First-principles data

Ag3SSe3Ta in R3m, #160 by r²SCAN+rVV10 and r²SCAN → strongest infrared line 381 cm-1, strongest infrared line's intensity 126 km/mol, total infrared intensity 298 km/mol, highest polar longitudinal frequency 388 cm-1
Al2Ga2InP5 in C222, #21 by LAK (remark: doubtful: it includes the strain energy of another functional's geometry) → energy relative to the I-4m2 order -4.338 meV/atom
AuGa in Pnma by DFT-r2SCAN → energy of formation -0.2 eV/atom
orthorhombic AgNbO3 in Pbcm, #57 by DFT-r2SCAN → calculated least direct gap 2.10 eV; vs lab value: band gap 2.8 eV (polycrystal, UV-vis absorption)
BaCa2O5Pd in Immm, #71, n-type conduction by r²SCAN with spin–orbit coupling (remark: The undoped crystal's own electrons and holes change the coefficient by 10 μV/K or more up to 10²⁰ per cm³ at 300 K, up to 10²⁰ at 600 K and up to 10²⁰ at 900 K, and the second set's often at heavier doping and lower temperature too. Those values hang on the overlap, and on giving electrons and holes the same relaxation time. r2SCAN can close a real gap. HSE06 gives these bands a gap of 1.29 eV) → highest power factor over relaxation time (300 K) 30 ×10¹⁰ W/(m K² s), highest power factor over relaxation time (600 K) 57 ×10¹⁰ W/(m K² s), highest power factor over relaxation time (900 K) 67 ×10¹⁰ W/(m K² s)
Fm-3m CaF2(110) on I41/a BaWO4(001) by r²SCAN+rVV10 with HSE06 band edges → valence offset (film less substrate) -1.78 eV, conduction offset (film less substrate) 1.50 eV
epsilon-Fe2N-type CW2 (0001), C termination above 3 W and, on the other side, 3 W termination above 2 C by DFT-r2SCAN → mean surface energy 3.13 J/m², mean tensile surface stress averaged over directions 2.1 N/m
B4Co4Sr in P4_2/n, #86 by DFT-r2SCAN → elastic constant (C11) 321 GPa, elastic constant (C12) 123 GPa, elastic constant (C13) 112 GPa, elastic constant (C33) 476 GPa, elastic constant (C44) 113 GPa, elastic constant (C66) 110 GPa
PtS8Sn3 in R-3m, #166 by DFT-PBEsol → energy of formation -0.5 eV/atom
CuFr5Sb2 in R-3m, #166 by r²SCAN+rVV10 → energy above hull 0.0 meV/atom, density 6.49 g/cm³, formation energy with spin-orbit coupling -0.453 eV/atom
Pb2UO2(PO4)2 in P-1 by DFT-r2SCAN → vibrational free energy (50 K) 76 meV/atom, vibrational free energy (100 K) 73 meV/atom, vibrational free energy (200 K) 60 meV/atom, vibrational free energy (298 K) 40 meV/atom, vibrational free energy (600 K) -56 meV/atom, vibrational free energy (1000 K) -236 meV/atom
F8KNp in P4/nmm, #129 by r²SCAN shifted to the HSE06 gap with spin–orbit coupling → refractive index at long wavelengths 1.86, electronic permittivity 3.45, refractive index at 589 nm 1.98, birefringence at long wavelengths 0.016, birefringence at 589 nm 0.010, Abbe number 6.4
CaIr2O6 (10-11) in P-31m, #162, 6.6 Å thin film by DFT-PBEsol (remark: doubtful) → work function 5.1 eV
SrCu2Ag in R3m by DFT-r2SCAN → unscreened plasma energy of free electrons 5.19 eV, least unscreened plasma energy over polarisations 2.91 eV, lowest plasmon 7.34 eV, plasmonic quality −ε1/ε2 at 633 nm 1.4, sunlight absorbed by an opaque piece 31 %, daylight through a 10 nm film 51 %
Br6K5Na in C2/m, #12 by r²SCAN+rVV10 → mean Bader basin volume (K) 21.6 Å³, mean Bader basin volume (Na) 10.5 Å³, mean Bader basin volume (Br) 46.9 Å³
AsPtY in P6_3/mmc, #194 by DFT-r2SCAN → mean linear thermal expansion (100 K) 8.2 ppm/K, mean linear thermal expansion (200 K) 10.2 ppm/K, mean linear thermal expansion (300 K) 10.8 ppm/K, mean linear thermal expansion (400 K) 11.0 ppm/K, mean linear thermal expansion (500 K) 11.1 ppm/K, mean linear thermal expansion (700 K) 11.3 ppm/K
CrCsO7P2 in P2_1/c, #14, T = 600 K by r²SCAN+U → lattice thermal conductivity 1.2 W/(m K), isotopically pure lattice thermal conductivity 1.2 W/(m K), lattice thermal conductivity in 100 nm grains 1.1 W/(m K), lattice thermal diffusivity 0.46 mm²/s, isochoric heat capacity 2.56 MJ/(m³ K), heat capacity weighted anharmonic linewidth percent of frequency 4.6
Cu2ScZn9 in I4_1/amd, #141 by DFT-r2SCAN → field gradient Vzz (Sc) -0.38 ×10²¹ V/m², field gradient's asymmetry (Sc) 0.00, quadrupole coupling size (Sc) 2.02 MHz, highest NQR line (Sc) 0.434 MHz, field gradient Vzz (Cu) 1.87 ×10²¹ V/m², field gradient's asymmetry (Cu) 0.53
KP15 in P-1, #2 by r²SCAN+rVV10 → mean electron mass 1.00 m_e
O8PRbSb2 in C2/c, #15 by DFT-r2SCAN → field gradient Vzz (Rb) 6.13 ×10²¹ V/m², field gradient's asymmetry (Rb) 0.73, quadrupole coupling size (Rb) 19.8 MHz, highest NQR line (Rb) 10.7 MHz, field gradient Vzz (P) 1.04 ×10²¹ V/m², field gradient's asymmetry (P) 0.86
Sr2RhPt in Amm2 by DFT-r2SCAN → states at the Fermi level 0.54 per eV per atom
C49 ZrSi2(010) on a cubic BaMoO3(100) substrate by r²SCAN+rVV10 → work of separation 3.05 J/m², shortest distance across 2.11 Å
Cl2F5Hg2Rb3 in I4/mmm, #139 by DFT-r2SCAN → energy of formation -2.1 eV/atom
NPd2Sr8 in C2/m, #12 by r²SCAN+rVV10 → nearest neighbours (Sr–N) 2.60 Å, nearest neighbours (Sr–Pd) 3.06 Å
Ca2MnO8Ta2 in C2/c, #15 by r²SCAN+U → rms displacement along one axis at 298 K (Ca) 0.102 Å, rms displacement along one axis at 298 K (Mn) 0.093 Å, rms displacement along one axis at 298 K (Ta) 0.070 Å, rms displacement along one axis at 298 K (O) 0.095 Å
BaNi4O8 in R-3m, #166 by r²SCAN+U → net moment 0.0 μB/atom
MgAs2O6 in P42/mnm by DFT-HSE06 → net moment 0.0 μB/atom
amorphous Ta76Ga13Nb11 oxide by r²SCAN with HSE06's shift (remark: a learned potential made the glass) → calculated Tauc gap 4.601 eV, refractive index at 633 nm 2.071
AgAlY in Pnma, #62 by N12 → volume 21 Å³/atom
Fddd RuAl2(101) on Pmc21 AlGaN2(100) [wurtzite (11-20)] by r²SCAN+rVV10 → work of separation 2.49 J/m², shortest distance across 1.86 Å, interface dipole 0.03 eV
CoNi2Pt2 (11-20) in R3m, #160, 9.2 Å thin film by DFT-r2SCAN → work function 4.7 eV
Ga3InRh4Sr2 in P-4m2, #115 by DFT-r2SCAN → bulk modulus 101 GPa